Ba2CaGa2P4 (C2/m), at 600 kelvin
functional: r2SCAN+rVV10
lattice thermal conductivity along the a axis within a single 100 nm grain: 0.90 W m-1 K-1
single-grain lattice thermal conductivity κl (b axis, 100 nm grain): 1.8 W m-1 K-1
lattice thermal conductivity κL of an individual 100 nm crystallite along the c axis: 0.83 W m-1 K-1

sphalerite (zinc sulphide), uniaxially strained by +2% along [110]
functional: HSE06
calculated minimum direct band gap: 3.302 eV
measured: unstrained ZnS (sphalerite, F-43m): band gap 3.6 eV (at Γ)

Ba4Mg3Ag (P4/mmm)
functional: r²SCAN
reflectance at a wavelength of 450 nm: 51 %
reflectance at a wavelength of 550 nm: 48 %
reflectance at a wavelength of 633 nm: 41 %
reflectance at a wavelength of 650 nm: 40 %

TaNi3 (Pmmn)
functional: r²SCAN
unit cell dimension a: 4.212 Å
b-axis lattice constant: 5.065 Å
c lattice constant: 4.509 Å
ρ_calc: 12.32 g/cc
nearest-neighbor distance averaged over all atoms: 2.505 Å
avg. distance from Ta to its 12 NNs: 2.584 Å
measured: a = 4.25, b = 5.114, c = 4.542 Å (diffraction, on the paper's own axes)

Pb4CdS3Se2 (R3m)
functional: HSE06
remark: doubtful: it includes the strain energy of another functional's geometry
E_form: -0.57 eV/atom

Zr2Cu2GeSiAs2 (P-4m2)
functional: r²SCAN
electronic density of states at the Fermi level N(EF): 0.15 per eV per atom

Sc6Mg5Al (Cmmm)
functional: r²SCAN
C44: 65.8 GPa
C55: 65.6 GPa
C66: 15.1 GPa

La8Cu3O16 (P1)
functional: r²SCAN
C44: 54.7 GPa
C55: 66.0 GPa
C66: 65.2 GPa
C14: 0.6 GPa
C15: 6.4 GPa
C16: 6.1 GPa

HgZnTe2 (Pmn21), at 300 K
functional: r2SCAN+rVV10
phononic part of the thermal conductivity for heat flow along the crystallographic a axis: 1.3 W m-1 K-1
lattice thermal conductivity along [010]: 0.82 W m-1 K-1
c-axis lattice thermal conductivity: 1.1 W m-1 K-1

Ga5As2PS3 (Pmm2)
functional: r²SCAN
energy above the convex hull: 17 meV/atom
atomisation energy per atom: 3.54 eV/atom
ρ_calc: 4.23 g/cc

ZrTaIr6 (P4/mmm), neutral Zr-on-Ir antisite defect (site 1 of 2), 32-atom cell, chemical potentials of the pure elements
functional: r2SCAN+SOC
remark: doubtful: it includes the strain energy of another functional's geometry
ΔEf: 1.01 eV

Ca2Sc2CBi2 (I4/mmm)
functional: r²SCAN
shear modulus G: 41.6 GPa
modulus of elasticity in tension: 102 GPa
Poisson's ratio: 0.22
ρ_calc: 5.84 g/cc
bulk modulus under hydrostatic loading: 59.6 GPa
elastic anisotropy (universal index): 0.89